Within r²SCAN, Sc2CCl (P63/mmc) is found to have an atomic volume of 16 A^3/atom.
Within r²SCAN, CdPbS2 (R-3m) is found to have an atomic volume of 23 A^3/atom.
GaHSnSr (P3m1) was studied in MACE-MPA-0 (machine-learned potential), where its atomic volume equals 22 A^3/atom. In the lab, it shows a volume of 22.59 Å³/atom (diffraction).
MoH2 (P63mc) was studied in r²SCAN, where its atomic volume equals 7 A^3/atom.
C15 LuRh2 (Fd-3m) was studied in GGA-PBEsol, where its atomic volume equals 17 A^3/atom. Experimentally, it has a volume of 16.99 Å³/atom (diffraction).
Within GGA-PBE, Pt3Sb4U3 (I-43d) is found to have an atomic volume of 23 A^3/atom.
Within r²SCAN+rVV10, Tl2AgSbSe3 (P213) is found to have an atomic volume of 30 A^3/atom.
Within GGA-PBEsol, TiMoH4 (P4/mmm) is found to have an atomic volume of 7 A^3/atom.
CaCuO2 (P4/mmm) (+2% (100) biaxial strain) was studied in GGA-PBE, where its atomic volume equals 12 A^3/atom.
RbLuTe2 (R-3m) was studied in r²SCAN+rVV10, where its atomic volume equals 36 A^3/atom.
Within r²SCAN, Rb3GdO3 (Cmce) is found to have an atomic volume of 23 A^3/atom.
Within r²SCAN, Au2Hf5Pd4Sn6 (Cm) is found to have an atomic volume of 23 A^3/atom.
C5GeSi6 (P31m) (-3% uniaxial deformation along [11-20]) was studied in GGA-PBE, where its atomic volume equals 12 A^3/atom.
Within r²SCAN, Ni20Si6Ti3 (Fm-3m) is found to have an atomic volume of 12 A^3/atom.
Within r²SCAN, CaO6PbTi2 (Amm2) is found to have an atomic volume of 13 A^3/atom.
Be3Se4Zn (P-43m) was studied in r²SCAN, where its atomic volume equals 19 A^3/atom.
Within r²SCAN, RbMo2SbO8 (P2/c) is found to have an atomic volume of 17 A^3/atom.
AuGa (P213) was studied in PET-OMAD-S (machine-learned potential), where its atomic volume equals 17 A^3/atom. When AuGa (Pnma) is measured, the volume is 17.14 Å³/atom (diffraction).
As2BGa (P-4m2) (+2% (001) biaxial strain) was studied in GGA-PBEsol, where its atomic volume equals 18 A^3/atom.
Ba2CuO6Re (I4mm) was studied in r²SCAN, where its atomic volume equals 14 A^3/atom.
CsSb3Te2 (C2) was studied in r²SCAN+rVV10, where its atomic volume equals 37 A^3/atom.
Ge2LaMn2 (I4/mmm) was studied in GGA-PBE, where its atomic volume equals 18 A^3/atom.
CaCdMg3Te5 (P1) was studied in HSEsol, where its atomic volume equals 35 A^3/atom.
Within GGA-PBEsol, CTi7 (R3m) is found to have an atomic volume of 15 A^3/atom.